Calculated properties

CrSrTe2 (Cmcm) | r2SCAN+rVV10 | density: 5.16 g/cm³ | energy above competing phases: 186 meV/atom | cohesive energy: 3.71 eV/atom
AlMnLi2H6 (P2_1/c) | DFT-r2SCAN | density: 2.41 g/cm³ | energy above competing phases: 140 meV/atom | cohesive energy: 2.51 eV/atom
TiIr2W (P4/mmm) | DFT-PBEsol | resistivity at 300 K: 19.6 μΩ cm
CeCo2Si2 (I4/mmm), no spin | DFT-r2SCAN | density: 6.98 g/cm³ | cohesive energy: 5.23 eV/atom | states at Fermi level: 0.956 per eV per atom
half-Heusler ScPtSb (F-43m) | GW (G₀W₀@PBEsol) | calculated smallest direct gap: 0.915 eV
Re2PbO6 (R-3m) | DFT-r2SCAN | calculated band gap: 0.00 eV
GaFeN2 (I-42d) | DFT-r2SCAN | largest atomic moment: 3.38 μB | magnetisation: 0.00 T | lead of parallel spins over the best other order: -552 meV per magnetic atom
wurtzite GaSb (P63mc), (11-20) surface, 12.9 Å film | DFT-PBEsol | calculated band gap: 0.68 eV [experiment: GaSb (P63mc): band gap = 0.84 eV (nanostructure, monochromated valence EELS onset)]
BiIn3Li (R3m) | r2SCAN+rVV10 | calculated band gap: 0.00 eV
InCuY (P-62m) | DFT-r2SCAN | density: 7.07 g/cm³ | energy above competing phases: -34 meV/atom | cohesive energy: 3.97 eV/atom | states at Fermi level: 0.45 per eV per atom
BaCa3As2O (I4mm) | r2SCAN+rVV10 | density: 4.07 g/cm³ | energy above competing phases: 13 meV/atom | cohesive energy: 4.52 eV/atom
InKTe2 (I-4m2) | r2SCAN+rVV10 | density: 4.74 g/cm³ | energy above competing phases: 63 meV/atom | cohesive energy: 2.96 eV/atom
YIn2 (Cmmm) | DFT-PBEsol | phonon-limited resistivity at 300 K along the best direction: 17.60 μΩ cm | ratio of the highest to the lowest resistivity by direction: 1.70 | phonon-limited resistivity at 77 K by Ziman's formula: 4.70 μΩ cm | rise of the phonon-limited resistivity with temperature at 300 K: 0.35 % per K | Drude lifetime of the electrons at 300 K: 11.0 fs | plasma energy in PBEsol: 4.31 eV
AlInO3 (R3m), -0.5% (0001) biaxial strain | rev-vdW-DF2 | calculated band gap: 2.19 eV
CuGeP2 (P-4m2) | PBEsol with the coupling to phonons | Sommerfeld coefficient γ: 4.11 mJ/(mol K²)
Fe2SrO6 (P-31m) | DFT-PBE | volume: 12.6 Å³/atom
ZnCdSi2As4 (P222_1) | a calculation of effective masses (r2SCAN on HSE06's structure, without spin-orbit coupling) | hole mass in the lightest direction: 0.22 mₑ | hole mass in the heaviest direction: 0.48 mₑ | holes' distance to the next band at their edge: 0.23 eV | electrons' least distance to the next band, among the states near their edge: 0.10 eV | holes' least distance to the next band, among the states near their edge: 0.16 eV | distance from the electrons' edge to the other spin's: 0.00 eV
TiSrO3 (R-3c) | a calculation of effective masses (r2SCAN on HSE06's structure, without spin-orbit coupling) | mean hole mass in r2SCAN: 1.90 mₑ | density-of-states mass of the electrons: 2.30 mₑ | electron mass in the lightest direction: 0.69 mₑ | electron mass in the heaviest direction: 0.69 mₑ | electrons' distance to the next band at their edge: 0.00 eV | density-of-states mass of the holes: 6.07 mₑ [experiment: TiSrO3 (Pm-3m): electron mass = 1.8 mₑ (roughly, a density-of-states mass, at light doping, below 9 K, from the electronic specific heat, on Nb-doped single crystals)]
BiAgEu (P6_3/mmc) | DFT-r2SCAN | largest atomic moment: 6.94 μB | magnetisation: 0.95 T | size of the spin polarisation at Fermi level: 96 % | lead of parallel spins over the best other order: 5 meV per magnetic atom
BiMn7O12 (Cm) | r2SCAN+U | density: 6.21 g/cm³ | energy above competing phases: 32 meV/atom | states at Fermi level: 0.14 per eV per atom
Mo2Ti (I4/mmm) | EAM (force field) | elastic constant C44: 103.5 GPa | Poisson's ratio (Hill average): 0.294 | longitudinal speed of sound in a polycrystal: 6.320 km/s | transverse speed of sound in a polycrystal: 3.413 km/s | elastic Debye temperature: 449.3 K
Co8Fe7Mn2B2 (Cmmm) | DFT-PBE | formation energy: -0.13 eV/atom
wurtzite-derived Zn2SbN3 (Cmc21) | a calculation of effective masses (r2SCAN on HSE06's structure, without spin-orbit coupling) | mean hole mass: 1.55 mₑ | density-of-states mass of the electrons: 0.10 mₑ | electron mass in the lightest direction: 0.10 mₑ | electron mass in the heaviest direction: 0.13 mₑ | electrons' distance to the next band at their edge: 2.63 eV | density-of-states mass of the holes: 2.19 mₑ
HfO2 (P6_422), 4 GPa | WC | calculated smallest direct gap: 4.663 eV [experiment: HfO2 (monoclinic, P21/c) at ambient pressure: smallest direct gap = 5.61 eV (powder, 300 K, diffuse reflectance)]
GaTaO4 (C2/m) | r2SCANh | calculated least direct gap: 5.92 eV | density: 7.06 g/cm³ | energy above competing phases: 12 meV/atom
LaTe3 (Cmcm), two-dimensional structure, layer count 2 | PBE+D3(BJ) | cleavage energy: 0.57 J/m2
TcAs (Pnma) | DFT-r2SCAN | formation energy: -0.24 eV/atom
chalcopyrite ZnSiN2 | DFT-HSE06 | calculated band gap: 4.59 eV
TaTiC2 (Fd-3m) | DFT-PBEsol | volume: 10.5 Å³/atom
B3AsP2 (R3m) | PBE0 | calculated band gap: 2.41 eV
CaB6O10 (P1) | DFT-r2SCAN | density: 3.37 g/cm³ | energy above competing phases: 103 meV/atom | cohesive energy: 6.61 eV/atom [experiment: CaB6O10 (P21/c): density = 2.546 g/cm³ (single crystal, X-ray density, X-ray diffraction)]
Ga2Ir2Ba3 (C2/m) | DFT-r2SCAN | formation energy: -0.44 eV/atom